| crystal | space group | case | functional | remark | result | expt. |
|---|---|---|---|---|---|---|
| Ni3S2 | R32 | - | DFT (PBEsol) | - | unit cell dimension a 5.634 Å; lattice parameter c 7.006 Å; crystal density 6.214 g/cc; average nearest-neighbor distance ⟨d_NN⟩ 2.216 Å | a = 5.746, c = 7.134 Å (heazelwoodite, rhombohedral), density 5.82 g/cm³ (heazlewoodite, directly measured, natural mineral) |
| NaNbNF3 | Cmc21 | - | G0W0@r2SCAN | - | lowest direct QP gap from one-shot GW starting from r2SCAN 3.79 eV; difference between the direct and fundamental band gaps (G0W0 from r2SCAN) 0.00 eV | - |
| FeAs2 | Pnnm | +3% uniaxial strain along [100], other dimensions held | DFT (PBEsol) | - | average nearest-neighbor distance ⟨d_NN⟩ 2.347 Å; min. As–1NN distance 2.347 Å; longest As–X distance (X = first-shell neighbor) 2.553 Å | - |
| LuCrO3 | Pnma | - | DFT (PBE) | - | max. atomic moment 2.27 μ_B; magnetisation μ_0M 0.00 T; min(E_non-FM) − E_FM -32 meV per magnetic atom | ordered moment 2.76 μB (orthorhombic perovskite (GdFeO3 type), for Cr, 1.5 K, neutron powder diffraction) |
| TlErS2 | R-3m | - | HSE06 hybrid DFT | 4f levels left out | theoretical smallest direct gap 3.25 eV | - |
| Na2CdSnS4 | I-42m | - | r2SCAN+rVV10, fully quasi-harmonic | - | direction-averaged CLTE at room temperature (full QHA with r2SCAN) 42.5 ppm/°C | - |
| MgAsH | Ama2 | - | at 0 K, r2SCAN | - | largest linear electro-optic coefficient at constant strain 1.08 pm/V; largest n³r at constant strain 14.4 pm/V; n³r^S/ε in the optimum orientation (ε ∥ applied field) 1.51 pm/V | - |
| Cs2MoO4 | Cm | - | r2SCAN meta-GGA | - | V/N 23 Å^3/atom | Cs2MoO4 (Pnma): volume 23.15 Å³/atom (diffraction) |
| Ac4Te5S | P21/m | - | HSE06 hybrid DFT | - | theoretical smallest direct gap 1.09 eV | - |
| ZrBr | P4/nmm | - | DFT (PBE) | - | net magnetic moment μ 0.0 μB/atom | - |
| Sr3PbS4 | I4/mmm | - | r2SCAN meta-GGA | - | crystal density 4.54 g/cc; energy relative to the most stable decomposition products 0 meV per atom; E_coh 4.52 eV per atom | - |
| BeCdSSe | P3m1 | biaxially strained by -1.5% in the (0001) plane | DFT-LDA | - | CBM effective mass 0.13 m_0 | - |